First-principles data

r2SCAN meta-GGA gives SrCaZn (I4mm) a mean atomic volume of 33.6 Å^3/atom.
r2SCAN+rVV10 predicts that Au1 Ga1 Hf1 O3 (P2_1/c, #14) has a mean atomic volume of 12.5 Å^3/atom.
r2SCANh gives Al1 Au1 Hg2 Se4 (I-42m, #121) a mean atomic volume of 26.6 Å^3/atom.
HSE06 hybrid DFT predicts that La2YFe3Si6 (C2/m) has a mean atomic volume of 17.2 Å^3/atom.
r2SCAN meta-GGA predicts that Hf1 Ir9 Ta2 (P4/mmm, #123) has a mean atomic volume of 15.0 Å^3/atom.
r2SCAN meta-GGA gives Ga1 Se2 (P1, #1) (+2.4% uniaxial deformation along [100]) a mean atomic volume of 26.4 Å^3/atom.
r2SCAN+rVV10 gives bismuth triselenide (C2/m, #12) a mean atomic volume of 28.9 Å^3/atom. As measured, Bi2Se3 (R-3m) has a volume of 28.38 Å³/atom (diffraction).
r2SCAN meta-GGA gives Ir2 Rh2 Y3 Zr1 (P4/mmm, #123) (4/4 superlattice) a mean atomic volume of 19.5 Å^3/atom.
SevenNet-0 (machine-learned potential) predicts that ordered Mg0.6Zn0.4S0.6Se0.4 (R3m, #160) (-0.75% uniaxial deformation along [1-100]) has a mean atomic volume of 23.2 Å^3/atom.
DFT-LDA gives CsCrSe2 (R-3m) a mean atomic volume of 24.5 Å^3/atom.
r2SCAN+U gives Fe1 Mn3 Nb8 O24 (P2, #3) a mean atomic volume of 11.7 Å^3/atom.
rVV10 gives As1 Bi3 Se3 Te3 (R3m, #160) a mean atomic volume of 31.2 Å^3/atom.